Crystal & Symmetry & Functional & Estimated Ce³⁺ 5d–4f photoluminescence (PL) energy [eV] \\
\hline
Li$_{3}$SrAlO$_{4}$ & P$\bar{1}$ & an estimate of Ce³⁺'s light (PBEsol ΔSCF and a learned potential's force constants, scaled to measurement) & 2.65 \\
BaSr(CN$_{2}$)$_{2}$ & P4/nbm & an estimate of Ce³⁺'s light (r2SCAN+U ΔSCF and a learned potential's force constants, scaled to measurement) & 2.24 \\
Ba2LuZrHO5 & I4mm & an estimate of Ce³⁺'s light (r2SCAN+U ΔSCF and a learned potential's force constants, scaled to measurement) & 1.83 \\
BaGd2Si3O10 & P21/m & an estimate of Ce³⁺'s light (r2SCAN+U ΔSCF and a learned potential's force constants, scaled to measurement) & 3.41 \\
LiSr$_{2}$Mg$_{2}$AlN$_{4}$ & P1 & an estimate of Ce³⁺'s light (r2SCAN+U ΔSCF and a learned potential's force constants, scaled to measurement) & 1.47 \\
Y7H2O7F5 & P-1 & an estimate of Ce³⁺'s light (r2SCAN+U ΔSCF and a learned potential's force constants, scaled to measurement) & 2.41 \\